* VW2O6 (P42/mnm, tetragonal): hybrid DFT (HSE06) minimum optical phonon frequency ω_min at the Γ point (imaginary modes negative) 44.62 cm-1
* 77.7SnO2–18.7ZnO–3.6Ga2O3 glass (mol%): r²SCAN with HSE06's shift (remark: a learned potential made the glass) computed Tauc band gap 2.161 eV, optical constant n at 633 nm 2.078
* Co2AlSi2 (P-3m1), -0.75% biaxial strain in the (10-10) plane: PBEsol+DMFT largest long-lived d-shell local moment in the paramagnetic state 0.063 μ_B, largest instantaneous d-shell moment m_inst 1.281 μ_B, quasiparticle mass renormalisation 1.182
* Tl2H2I3Br (Fmm2, orthorhombic), +0.5% (001) biaxial strain: HISS atomic volume 33.5 A^3/atom
* ScCoC2 (P4/nmm): DFT (r2SCAN) Drude plasma frequency 2.8 eV, Fermi-surface rms of the electron group velocity 0.52 ×10⁶ m/s, ω_log 40 meV, α²F(ω)/ω-weighted RMS phonon energy 55 meV, electron-phonon coupling constant λ times mean square phonon energy 310 meV², λ-weighted median phonon energy 42 meV
* RhLaCa2O6 (P21/c, monoclinic): DFT (r2SCAN) ρλ along the worst axis 282 ×10⁻¹⁶ Ω m², current spin polarisation P -100 %
* GaInO3 (R3c, rhombohedral), +1.5% (0001) biaxial strain: DFT (r2SCAN) atomic volume 11.2 A^3/atom; vs measured: unstrained GaInO3 (P63/mmc): volume 11.42 Å³/atom (diffraction)
* RbFrTe2 (Pnma, orthorhombic): r²SCAN+rVV10 atomic volume 50.9 A^3/atom
* In6RhBa (P4/mmm, tetragonal): DFT (r2SCAN) spectral width of the hyperbolic regime 0.00 eV, mean interband ε″ (800–2500 nm) 34
* Zr2MnPd (P4/mmm): DFT (r2SCAN) spectral width of the hyperbolic regime 0.00 eV, mean interband ε″ (800–2500 nm) 33
* SnCo2Ti (P4/mmm, tetragonal), -0.5% (001) biaxial strain: DFT (r2SCAN) (remark: without LO-TO splitting) ω_max(Γ) 310 cm-1
* SbOCl2Br (C2/m, monoclinic): HSE06+D3(BJ) bulk modulus 24 GPa
* CoVB3 (Cmcm, orthorhombic): DFT (r2SCAN) shear modulus G 224 GPa, modulus of elasticity 540 GPa
* PdRbAsS4 (I4/mcm, tetragonal): r²SCAN+rVV10 valence-band hole effective mass within the ab plane 4.2 m₀, hole eff. mass (c direction) 1.4 m₀
* SnGa5Ba5 (P-6m2, hexagonal), neutral Ba-site vacancy (V_Ba), Ba-rich chemical potentials, lattice site 2i (2/3, 1/3, 0.21): DFT (r2SCAN) formation energy of the unrelaxed defect 1.90 eV
* CrAc6Ge2S14 (P1, triclinic): r²SCAN+rVV10 barycentre of the filled part of the Ge 4s band referenced to the valence band edge Ev -11.28 eV, Ge 4p orbital occupancy per atom 2.2, S 3p orbital occupancy per atom 4.6, barycentre of the filled part of the S 3p band referenced to the valence band edge Ev -3.37 eV
* CrB-type tantalum monoboride, dilute Cu impurity: DFT (r2SCAN) (remark: it replaces B) solution enthalpy at the solid solubility limit 0.98 eV, volume difference relative to the pure host 7.5 Å³ per solute atom
* beta-Zn2V2O7 (C2/m), O vacancy, site 2c at 0 0 0.5: hybrid DFT (HSE06) (remark: further charges may be stable; The perfect crystal gains by a distortion that a defect or a carrier set off in another calculation, so it is probably unstable at 0 K, and these numbers are for the undistorted form) ε(+2/+1) − Ev 3.31 eV, Ec − ε(+2/+1) 0.27 eV
* CrAuSe2 (R-3m, rhombohedral): Boltzmann equation in the hybrid HSE06 relative coherence contribution to the lattice thermal conductivity at 300 K (BTE, HSE06) 0.38 %, mode-averaged relative phonon linewidth ⟨Γ/ω⟩ (HSE06 + BTE, 300 K) 0.82 %
* InSnO2 (R-3m): hybrid DFT (HSE06) (remark: doubtful: it includes the strain energy of another functional's geometry) heat of formation -1.21 eV per atom
* Ga3Al3Zn2Fe (P-62m, hexagonal): PET-OMat-S (machine-learned potential) elastic stiffness c44 4.78 GPa, frequency of the highest optical mode at Γ in the computed cell 289.2 cm-1, Poisson's ratio from the Hill-averaged bulk and shear moduli 0.404
* CuEr2Ge6 (Amm2, orthorhombic): DFT (r2SCAN) spectral width of the hyperbolic regime 0.00 eV, mean interband ε″ (800–2500 nm) 53
* TaAlBa4O8 (P21/c, monoclinic): DFT (r2SCAN) shear modulus G 39 GPa, modulus of elasticity 101 GPa
* Pt2Mg2Ba(101) surface (I4/mmm, tetragonal), top layer a half layer of Ba, then Mg: DFT (r2SCAN) E_surf 0.94 J m⁻²